Simulation summary

r²SCAN gives La3Mg3Ni2Rh (space group P-62m, no. 189) a V/N of 22.5 Å³/atom. SevenNet-0 (machine-learned potential) gives LaZn3Al (space group I4mm) a V/N of 20.3 Å³/atom. r²SCAN gives TaMoRh2 (space group P4/mmm, no. 123) a V/N of 15.1 Å³/atom. r2SCAN+rVV10 predicts that GdAgSe2 (space group I41md) has a V/N of 24.6 Å³/atom. r²SCAN predicts that Mg6NbGa12 (space group R-3, no. 148) has a V/N of 17.8 Å³/atom. r²SCAN gives Ca5Si2Sb (space group I4/mcm, no. 140) a V/N of 27.8 Å³/atom. r2SCAN+rVV10 predicts that PbAc2S4 (space group I-42d, no. 122) has a V/N of 25.9 Å³/atom. r²SCAN gives Fe3Pd12Al (space group P4/mmm, no. 123) a V/N of 14.4 Å³/atom. r²SCAN gives Zr4CoPt (space group I422, no. 97) a V/N of 19.4 Å³/atom. r²SCAN predicts that ScIn(AsO4)2 (space group I-4m2) has a V/N of 11.8 Å³/atom. PET-MAD-S 1.6 (machine-learned potential) predicts that BaSrLi2Sb2 (space group P-3m1, no. 164) has a V/N of 29.9 Å³/atom. r2SCAN+rVV10+SOC gives Ti3Ru2Pt (space group P4/mmm) a V/N of 14.7 Å³/atom. r2SCAN+U gives BaCuV2O7 (space group Pnma, no. 62) a V/N of 14.2 Å³/atom. In experiments on it, the volume is 14.17 Å³/atom (diffraction). PET-MAD-S 1.6 (machine-learned potential) predicts that Ti3Mo3AgAl (space group R3, no. 146) has a V/N of 15.7 Å³/atom. r²SCAN gives CsRb2CrH6 (space group Fm-3m, no. 225) a V/N of 18.5 Å³/atom. r²SCAN predicts that MoCoNi2 (space group I-4m2, no. 119) has a V/N of 11.6 Å³/atom.